| Compound | Symmetry | Case | expt. | Functional | Result |
|---|---|---|---|---|---|
| LiScZr2Se6 | P-31m | - | - | r²SCAN+rVV10 | D_calc 4.91 g/cm3; energy relative to competing phases 16 meV per atom; atomisation energy per atom 5.06 eV per atom |
| La3Nb2N6 | I4/mmm | - | - | DFT-r2SCAN | magnetic moment per atom 0.00 μB per atom |
| Ga4B6O15 | R3 | - | - | DFT-r2SCAN | magnetic moment per atom 0.00 μB per atom |
| Rb2Po2O5 | Pba2 | - | - | PBE0 | calculated min. direct gap 3.26 eV; D_calc 6.28 g/cm3 |
| Li3FeF6 (lithium hexafluoroferrate(III)) | R-3 | - | - | DFT-HSE06 | calculated min. direct gap 5.44 eV; D_calc 3.11 g/cm3 |
| Ca2Al3O6 | I-43m | - | - | DFT-r2SCAN | atomic volume 16.5 Å^3/atom |
| LuTi2O5Br | Cm | - | - | DFT-HSE06 | calculated energy band gap 4.19 eV |
| TaWMoRu | F-43m | - | - | MACE-MPA-0 (machine-learned potential) | VRH shear modulus G 94.54 GPa; VRH-averaged elastic modulus E 256.1 GPa; C11 416.8 GPa; C12 232.2 GPa; C44 96.05 GPa; Voigt-Reuss-Hill Poisson ratio ν_VRH 0.355 |
| Co8Ni3Cu3 | P4/mmm | double counting: fixed, kelvin: 600 | - | PBEsol+DMFT at 600 K with a fixed double counting | relative DMFT spectral weight of the magnetic ions at the poorer gap edge (taken as 0 for no gap or a gap set by a wide band) 0.0 % |
| Ca3SbN | Pm-3m | - | - | r²SCAN+rVV10 | calculated min. direct gap 0.70 eV |
| Zn2VN3 | Cmc21 | - | Zn2VN3 (alloy, P63mc): band gap 2.15 eV (film, optical transmittance edge) | DFT-r2SCAN | calculated energy band gap 1.47 eV |
| Heusler LuCu2In | - | - | volume 17.24 Å³/atom (diffraction) | DFT-r2SCAN | atomic volume 17.1 Å^3/atom |